DFT results

PdTeCl2 [P-1] was studied in r2SCAN meta-GGA, where its electronic band gap at the r2SCAN level without SOC equals 1.18 eV. Within r2SCAN meta-GGA, Ba2LaRh9 [R-3m] is found to have an elastic stiffness constant C11 of 178 GPa, an elastic stiffness constant C12 of 104 GPa, an elastic stiffness constant C13 of 88.5 GPa, an elastic stiffness constant C33 of 200 GPa, an elastic stiffness constant C44 of 35.7 GPa and an elastic stiffness constant C14 of 14.9 GPa. Within r2SCAN meta-GGA, Y4Rh2IrCu [P4/mmm] is found to have an interband contribution to ε_2 at 0.5 eV of 88, an interband contribution to ε_2 at 0.75 eV of 48, an interband contribution to ε_2 at 1 eV of 26, an interband contribution to ε_2 at 1.25 eV of 18, an interband contribution to ε_2 at 1.5 eV of 14 and an interband contribution to ε_2 at 2 eV of 8.6. ordered Cd0.8Hg0.2S0.4Te0.4Se0.2 [Cm] was studied in PET-OMAD-S (machine-learned potential), where its cell volume per atom equals 29.0 A^3/atom. Within SevenNet-0+D3(BJ) (machine-learned potential), HfSn3S3Se5 [P3m1] is found to have a lowest optical phonon frequency at Γ (imaginary shown as negative) of 12.54 cm-1. Within optB86b-vdW, ordered Bi2Te2.5S0.5 [R-3m] is found to have a magnetic moment of 0.00 μ_B/atom. Within r2SCAN meta-GGA, Mn3CoAl4 [P4/mmm] is found to have a μ_0M of 0.25 T and a spin polarization at E_F of -14 %. Within r²SCAN+rVV10, Au(111) in contact with rock salt-type TiN(110) is found to have a separation work of 2.32 J m-2, an interfacial work of adhesion (bounded above by 2γ of the metal) of 2.32 J m-2, a contact angle θ of 26.0 deg and an interfacial distance of 2.40 Å. LaIrAl6 [P4/mmm] was studied in DFT (PBEsol), where its lowest optical phonon frequency at Γ (imaginary shown as negative) equals 75.16 cm-1, its phonon contribution to the basal-plane electrical resistivity at room temperature equals 16.04 μΩ-cm, its ρ_ph(300 K) along c equals 25.27 μΩ-cm, its electron-phonon coupling parameter equals 0.326 and its electron mean free path λ (300 K) equals 10.11 nm. Within r2SCAN meta-GGA, Nd2Fe2O3Se2 [I4/mmm] is found to have an rms displacement of Nd along c at 298 K of 0.086 Å, a u_rms of Nd perpendicular to c at 298 K of 0.071 Å, an rms displacement of Fe along c at 298 K of 0.125 Å, a u_rms of Fe perpendicular to c at 298 K of 0.089 Å, an rms displacement of O along c at 298 K of 0.125 Å and a u_rms of O perpendicular to c at 298 K of 0.075 Å. A (100)-oriented surface of Cs2CdGeTe4 [I-42m] (18.0 Å film) was studied in WC, where its theoretical lowest direct band-gap energy E_dir equals 1.034 eV. Within r²SCAN+rVV10 shifted to the HSE06 gap, CsC3N3Se3 [C2/c] is found to have a theoretical blueshift of the absorption onset from the bandgap of 0.05 eV, a direct optical absorption onset E_onset at 10 μm⁻¹ of 2.55 eV, a direct optical absorption coefficient α at λ = 589 nm of 0.00 per μm and an ideal solar cell efficiency for a 0.5 μm thick absorber with direct absorption only of 14.5 %. YCuMg5 [P4/mmm] was studied in DFT-LDA, where its average DOS within approximately ±0.2 eV of the Fermi level equals 0.655 states/eV per atom. crystalline Pt3Nb on top of HfO2 was studied in r²SCAN with HSE06 band edges (remark: a learned potential made the glass; doubtful), where its φ_Bp equals 3.342 eV. BaSbO3 [C2/m] was studied in SevenNet-l3i5 (machine-learned potential), where its G_VRH equals 38.57 GPa, its Young's modulus (Voigt–Reuss–Hill average) equals 104.3 GPa, its polycrystalline Poisson's ratio ν (Hill average) equals 0.351, its polycrystalline longitudinal elastic wave velocity v_l equals 5.104 km s⁻¹, its polycrystalline transverse sound velocity equals 2.442 km s⁻¹ and its Debye temperature from elastic constants equals 326.1 K. Within r²SCAN+D3(BJ), lanthanum bromide (LaBr3) [R-3] (on the lattice of YBr3) is found to have a theoretical electronic band gap of 3.98 eV. In the lab, unstrained LaBr3 (P63/m) shows a band gap of 5.9 eV. Within r2SCAN meta-GGA, amorphous Al47Hf37Si16 oxide (remark: a learned potential made the glass) is found to have an ε_s of 11.624. Within r²SCAN+U, V2O3F [Cmcm] is found to have a ratio of bulk modulus to shear modulus of 1.92, a speed of longitudinal sound waves of 7.40 km s⁻¹, a transverse speed of sound of 4.10 km s⁻¹, an average speed of sound of 4.57 km s⁻¹, a Debye characteristic temperature of 620 K and a minimum lattice thermal conductivity of 1.8 W/(m·K). Within r2SCAN meta-GGA, Sc6AgTe2 [P-62m] is found to have a resistivity–mean free path product along the worst axis of 64.9 ×10⁻¹⁶ Ω m² and a degree of spin polarization of the current of 18 %. reznitskyite (CaMgVO4F) was studied in r2SCAN meta-GGA, where its Fröhlich polaron coupling constant for holes equals 9.16 and its average ħω_LO equals 54 meV. Within r2SCAN meta-GGA, AuSn4 [I41/a] (remark: elastically unstable) is found to have a crystallographic density D_x of 8.55 g/cm^3. In the lab, AuSn4 (Aea2) shows a density of 8.931 g/cm³ (297.8 K, specific gravity of alloy at this composition). Within HSE06+BSE, Cd2HfTiO6 [R3] (-3% uniaxial strain along [0001]) is found to have a binding energy of the first direct exciton of 0.471 eV, a first bright exciton energy E_X of 4.424 eV and a real part of the complex refractive index at 589 nm with excitonic effects of 2.303. Within HSE06+D3, Sc2TeS2 [Immm] is found to have a magnetic moment of 0.00 μ_B/atom. Within r2SCAN meta-GGA, SiN2 [Pa-3] is found to have an elastic stiffness constant C11 of 774 GPa, an elastic stiffness constant C12 of 140 GPa and an elastic stiffness constant C44 of 408 GPa.